{"formula": "La8Cu2Ag", "sg": "C2/m, no. 12", "case": "biaxially strained by -0.8% in the (010) plane", "xc": "PBEsol", "electronic density of states near the Fermi level (within about 0.4 eV) [states/eV per atom]": 1.098, "E_strained − E_unstrained [meV/atom]": 0.729, "average of the two in-plane principal stresses (tension taken as positive) [GPa]": -0.491}
{"formula": "MgRh2BiO6", "sg": "R3, no. 146", "xc": "vdW-DF-cx", "remark": "doubtful: the average over energy may be far from the value at the Fermi level itself, and can even change the other way", "electronic density of states near the Fermi level (within about 0.4 eV) [states/eV per atom]": 0.304}
{"formula": "CaGa3Al", "sg": "I4mm", "case": "Zn substituting for Al, 1 in 9", "xc": "r2SCAN+D3(BJ)", "remark": "doubtful", "electronic density of states near the Fermi level (within about 0.4 eV) [states/eV per atom]": 0.223}
{"formula": "MnCu14Sn", "sg": "P4/mmm, no. 123", "xc": "PBEsol", "electronic density of states near the Fermi level (within about 0.4 eV) [states/eV per atom]": 0.374, "spin polarization near EF [%]": -17.80, "largest atomic spin magnetic moment [μ_B]": 3.731}
{"formula": "RhCu8", "sg": "I4/mmm", "case": "Pt substituting for Cu (next to 10 Cu and 2 Rh), 1 in 24", "xc": "LDA", "electronic density of states near the Fermi level (within about 0.4 eV) [states/eV per atom]": 0.504}
{"formula": "Mg7Pt2Au2", "sg": "Imm2", "xc": "vdW-DF3-opt2", "electronic density of states near the Fermi level (within about 0.4 eV) [states/eV per atom]": 0.324}
{"formula": "CoNi2Sb", "sg": "P4/mmm, no. 123", "case": "point defect C(i) (q = 0), 32-atom supercell", "xc": "r2SCAN+rVV10", "electronic density of states near the Fermi level (within about 0.4 eV) [states/eV per atom]": 0.742}
{"formula": "MgMnRu2", "sg": "R-3m, no. 166", "xc": "PBEsol", "electronic density of states near the Fermi level (within about 0.4 eV) [states/eV per atom]": 1.094, "arithmetic mean of the Voigt and Reuss shear moduli [GPa]": 72.50, "E_VRH [GPa]": 193.0, "C11 [GPa]": 311.8, "C12 [GPa]": 144.7, "C13 [GPa]": 114.9}
{"formula": "NbW3S3Se5", "sg": "P3m1, no. 156", "case": "point defect N(S) (site 1 of 3), 1 of 9 replaced", "xc": "GFN1-xTB (tight binding)", "electronic density of states near the Fermi level (within about 0.4 eV) [states/eV per atom]": 0.447}
{"formula": "HfTa2Pt2S10", "sg": "C2/m, no. 12", "case": "biaxially strained by -0.75% in the (100) plane", "xc": "TM", "electronic density of states near the Fermi level (within about 0.4 eV) [states/eV per atom]": 0.286}
{"formula": "Ru2MoAl7Co", "sg": "Cm, no. 8", "xc": "r2SCAN", "electronic density of states near the Fermi level (within about 0.4 eV) [states/eV per atom]": 0.316, "spin polarization near EF [%]": -22.65, "arithmetic mean of the Voigt and Reuss shear moduli [GPa]": 85.48, "E_VRH [GPa]": 217.7, "largest atomic spin magnetic moment [μ_B]": 1.611, "ν_VRH": 0.273}
{"formula": "SrFe2P4", "sg": "I4/mmm, no. 139", "case": "point defect Zn(Fe), 1 of 8 replaced", "xc": "optB88-vdW", "electronic density of states near the Fermi level (within about 0.4 eV) [states/eV per atom]": 0.581, "spin polarization near EF [%]": -7.05, "net spin magnetisation per cell [μ_B]": 2.437, "largest atomic spin magnetic moment [μ_B]": 0.645}
{"formula": "MgCr5Se8", "sg": "I-4m2, no. 119", "xc": "r2SCAN", "electronic density of states near the Fermi level (within about 0.4 eV) [states/eV per atom]": 0.210, "spin polarization near EF [%]": 99.93, "largest atomic spin magnetic moment [μ_B]": 3.722}
{"formula": "Y2PtZn5", "sg": "P21/m", "xc": "r2SCAN", "electronic density of states near the Fermi level (within about 0.4 eV) [states/eV per atom]": 0.463}
{"formula": "MnAgAl2", "sg": "P4/mmm, no. 123", "xc": "r2SCAN", "electronic density of states near the Fermi level (within about 0.4 eV) [states/eV per atom]": 0.349, "spin polarization near EF [%]": -11.67, "largest atomic spin magnetic moment [μ_B]": 3.131}
{"formula": "Ga4AlInN2As4", "sg": "P1", "xc": "AM05", "electronic density of states near the Fermi level (within about 0.4 eV) [states/eV per atom]": 0.055}
{"formula": "MgSc2InN", "sg": "P4/mmm, no. 123", "xc": "LDA", "electronic density of states near the Fermi level (within about 0.4 eV) [states/eV per atom]": 0.293}
{"formula": "ZrTiCSe", "sg": "P63mc, no. 186", "case": "point defect Si(C), 1 of 8 replaced", "xc": "r2SCAN+SOC", "electronic density of states near the Fermi level (within about 0.4 eV) [states/eV per atom]": 0.315}
{"formula": "Mg2Ir3Zn3", "sg": "Amm2, no. 38", "case": "point defect Co(Ir) (site 2 of 2), 1 of 9 replaced", "xc": "HSE06", "remark": "doubtful: the run may have ended in a false, metastable or unconverged electronic or spin state", "electronic density of states near the Fermi level (within about 0.4 eV) [states/eV per atom]": 0.258, "spin polarization near EF [%]": -0.21, "net spin magnetisation per cell [μ_B]": 1.921, "largest atomic spin magnetic moment [μ_B]": 2.016}
{"formula": "Sc3SiTe2", "sg": "C2/m, no. 12", "case": "point defect P(Te) (site 2 of 3), 1 of 12 replaced", "xc": "LDA", "electronic density of states near the Fermi level (within about 0.4 eV) [states/eV per atom]": 0.385}
{"formula": "Sc2Mn3Sn", "sg": "C2/m", "xc": "r2SCAN+rVV10", "electronic density of states near the Fermi level (within about 0.4 eV) [states/eV per atom]": 0.805, "spin polarization near EF [%]": -40.05, "largest atomic spin magnetic moment [μ_B]": 3.900}
{"formula": "MoFePt14", "sg": "P4/mmm, no. 123", "case": "point defect V(Pt) (q = 0) (site 4 of 5), 32-atom supercell", "xc": "PBEsol", "electronic density of states near the Fermi level (within about 0.4 eV) [states/eV per atom]": 1.051, "spin polarization near EF [%]": -0.72, "net spin magnetisation per cell [μ_B]": 8.373, "largest atomic spin magnetic moment [μ_B]": 3.262}
{"formula": "LaInAl", "sg": "P31m, no. 157", "case": "point defect Al(i) (q = 0), 27-atom supercell", "xc": "OFR2", "remark": "doubtful: the cells may differ in a second way, such as a distortion that only some of them made, so their differences needn't come from the stated change", "electronic density of states near the Fermi level (within about 0.4 eV) [states/eV per atom]": 0.454}
{"formula": "ZrNbCN", "sg": "P4mm", "xc": "HSE06", "electronic density of states near the Fermi level (within about 0.4 eV) [states/eV per atom]": 0.277}
{"formula": "Ru2Ir9Co", "sg": "P4/mmm, no. 123", "case": "biaxially strained by +1% in the (100) plane", "xc": "optPBE-vdW", "electronic density of states near the Fermi level (within about 0.4 eV) [states/eV per atom]": 1.025, "spin polarization near EF [%]": -0.94}
{"formula": "C11b MoGe2", "case": "point defect Sc(Ge), 1 of 18 replaced", "xc": "PBEsol", "electronic density of states near the Fermi level (within about 0.4 eV) [states/eV per atom]": 0.308}
{"formula": "Cu4GaP10", "sg": "R3m, no. 160", "case": "point defect V(P) (q = 0) (site 2 of 4), 30-atom supercell", "xc": "PBEsol", "electronic density of states near the Fermi level (within about 0.4 eV) [states/eV per atom]": 0.237}
{"formula": "Ti3TaAl2C2", "sg": "P3m1, no. 156", "xc": "LDA", "electronic density of states near the Fermi level (within about 0.4 eV) [states/eV per atom]": 0.374}
{"formula": "L12-ordered CrPt3", "experimental value": "ordered moment 2.88 μB (for Cr, polarized neutron diffraction)", "xc": "PBEsol", "electronic density of states near the Fermi level (within about 0.4 eV) [states/eV per atom]": 1.085, "spin polarization near EF [%]": 59.27, "largest atomic spin magnetic moment [μ_B]": 2.698}
{"formula": "Y8CSe3S4", "sg": "R-3m", "case": "neutral C-on-S antisite (site 2 of 2), 32-atom cell", "xc": "MS0", "electronic density of states near the Fermi level (within about 0.4 eV) [states/eV per atom]": 0.303}
{"formula": "PdNiAuIn2", "sg": "P3m1, no. 156", "case": "point defect Pd(In) (q = 0) (next to 3 Au and 6 Pd), 30-atom supercell", "xc": "BEEF-vdW", "electronic density of states near the Fermi level (within about 0.4 eV) [states/eV per atom]": 0.484}
{"formula": "Hf3Ta3NbC7", "sg": "P1, no. 1", "xc": "LDA", "electronic density of states near the Fermi level (within about 0.4 eV) [states/eV per atom]": 0.278}